First-principles data

DFT (PBE) gives cubic ScTiBe4 (F-43m) a calculated energy band gap of 0.00 eV. WC gives cubic Li2O (Fm-3m) (P = 2 GPa) a calculated energy band gap of 4.94 eV. In experiments on Li2O (Fm-3m) at ambient pressure, the optical gap is 6.6 eV (optical absorption). HSEsol gives orthorhombic Cu2SiS3 (Cmc21) a calculated energy band gap of 2.43 eV. In experiments on Cu2SiS3 (Cc), the band gap is 2.56 eV (powder). r2SCAN meta-GGA gives trigonal TbAlGeTe (P3m1) (remark: 4f levels left out) a calculated energy band gap of 0.26 eV. HSE06 hybrid DFT predicts that monoclinic MgMn2N2 (C2/m) has a calculated energy band gap of 0.00 eV. GW (G0W0 from PBE) gives tetragonal SiZrO4 (I-4m2) a calculated energy band gap of 5.28 eV. In the lab, SiZrO4 (phase not stated) shows a band gap of 6.5 eV (approximate). DFT (PBE) predicts that Ti2VC3 (I4/mmm) has a calculated energy band gap of 0.00 eV. GW (G0W0 from PBE) gives trigonal ordered In0.5Al0.5N (P3m1) ((0001)-plane biaxial strain: -0.8%) a calculated energy band gap of 1.85 eV. As measured, In0.5Al0.5N (alloy, wurtzite, P63mc) has an optical gap of 2.56 eV (film, sputtered on sapphire, degenerate n-type 10^20-10^21 cm-3, Burstein-Moss shifted).